Calculated properties

tetragonal TlInTe₂ (I4/mcm, #140) (-1% equibiaxial strain in (100)) was studied in DFT (r2SCAN), where its V/N equals 33.7 Å3/atom. As measured, unstrained TlInTe2 (I4/mcm) has a volume of 32.28 Å³/atom (diffraction).

Within MACE-MPA-0 (machine-learned potential), CdMnO3 (I4/mcm) (remark: not the ground state) is found to have a V/N of 10.9 Å3/atom.

trigonal Gd₂PoS₂ (P-3m1, #164) was studied in r2SCAN+rVV10, where its V/N equals 27.7 Å3/atom.

monoclinic Cu₂ZnSnSe₃Te (Cm, #8) (+2.4% equibiaxial strain in (001)) was studied in PET-MAD-S 1.6 (machine-learned potential), where its V/N equals 24.9 Å3/atom.

ZrGe2S3Se3 (Cm) was studied in rev-vdW-DF2, where its V/N equals 22.6 Å3/atom.

V5W2Al (I4/mmm) was studied in DFT (r2SCAN), where its V/N equals 14.1 Å3/atom.

Within r2SCAN+rVV10, orthorhombic CsLiNp₂Te₄ (Cmcm, #63) is found to have a V/N of 35.7 Å3/atom.

tetragonal BeHgPb₂As₄ (I-42m, #121) was studied in DFT (PBEsol), where its V/N equals 26.0 Å3/atom.